{"compound": "CaNi2Al", "space_group": "P63/mmc", "method": "r2SCAN", "theoretical band-gap energy [eV]": 0.00}
{"compound": "Cu2OF2", "space_group": "Ibam", "method": "HSE06", "maximum absolute site-projected moment within Cu spheres [μ_B]": 0.77, "maximum absolute site-projected moment within O spheres [μ_B]": 0.34}
{"compound": "orthorhombic ZnGeN2 (010) with a monoclinic As2Te3 (001) overlayer", "method": "r²SCAN+rVV10", "work of separation (WoS) [J/m²]": 0.728, "minimum distance across the interface d_min [Å]": 1.87, "interfacial dipole shift [eV]": -0.771}
{"compound": "a-ZnO–In2O3 (71.8 mol% ZnO, 28.2 mol% In2O3)", "method": "r²SCAN+rVV10", "remark": "a learned potential made the glass", "material density [g/cc]": 6.23}
{"compound": "ZrPtNiGa", "space_group": "P-6m2", "method": "r²SCAN+SOC", "mean atomic volume [Å³ per atom]": 15.9}
{"compound": "La3Au3Bi4", "space_group": "I-43d", "system": "gold vacancy", "method": "HSE06", "trap level Et − Ev (0/−1) [eV]": 0.01, "trap depth Ec − Et (0/−1) [eV]": 0.76}
{"compound": "Mg2SnNb2O8", "space_group": "C2/c", "method": "r2SCAN", "ΔHf [eV/atom]": -2.66}
{"compound": "NdNiGa", "space_group": "Pnma", "method": "r2SCAN", "λ": 0.52, "share of the total EPC constant due to the three lowest-frequency phonon branches [%]": 22, "superconducting transition temperature neglecting 4f magnetic moments [K]": 1.1, "superconducting transition temperature from an anisotropic calculation without 4f moments [K]": 1.1, "McMillan Tc neglecting 4f magnetic moments [K]": 1.2, "Allen–Dynes Tc neglecting 4f magnetic moments [K]": 1.2}
{"compound": "La6Co2Ag", "space_group": "Immm", "method": "r2SCAN", "La 5d PDOS per atom integrated over occupied states": 2.3, "La 5d-band center vs. EF (occupied states) [eV]": -1.44, "La 4f PDOS per atom integrated over occupied states": 0.2, "La 4f-band center vs. EF (occupied states) [eV]": -1.25, "Co 3d PDOS per atom integrated over occupied states": 7.9, "Co 3d-band center vs. EF (occupied states) [eV]": -1.60}
{"compound": "La8O8Te3Se", "space_group": "P4/mmm", "system": "temperature: 600 K", "method": "r2SCAN", "κph ∥ a [W/mK]": 3.8, "κph ∥ b [W/mK]": 3.8, "κL along c [W/mK]": 1.1}
{"compound": "LiAgTa2Se6", "space_group": "R3", "method": "r2SCAN", "remark": "doubtful: two programs disagree under PBEsol", "static dielectric constant ε0": 32.6}
{"compound": "Ir3Zn8", "space_group": "C2/m", "method": "r2SCAN", "K0 [GPa]": 158}
{"compound": "ZrNb2As", "space_group": "Cmcm", "method": "r2SCAN", "ΔHf [eV/atom]": -0.66}
{"compound": "Mo (110)/Si-ended La2SiO5 (010) (X1 oxyorthosilicate structure) interface", "method": "r²SCAN+rVV10", "remark": "this method failed a lab check: a work of adhesion's change between two substrates", "interfacial cleavage energy [J/m²]": 1.35, "W_adh (upper limit 2 × metal surface energy) [J/m²]": 1.35, "wetting angle [deg]": 127}
{"compound": "BiPO4", "space_group": "P2_1/m", "method": "GW (G₀W₀@r²SCAN)", "theoretical minimum direct energy gap [eV]": 6.49, "quasi-particle pole strength at the valence band top": 0.79, "spectral weight of the quasiparticle peak at the CBM": 0.84, "theoretical band gap including spin-orbit coupling [eV]": 5.59, "theoretical minimum direct band gap with spin-orbit coupling [eV]": 5.72, "experimental value": "optical gap = 4.2 eV (from a Tauc plot for an indirect gap, at an unstated temperature, by diffuse reflectance, on a powder)"}
{"compound": "Cu3GeO4", "space_group": "C2/m", "method": "HSE06", "theoretical band-gap energy [eV]": 2.14}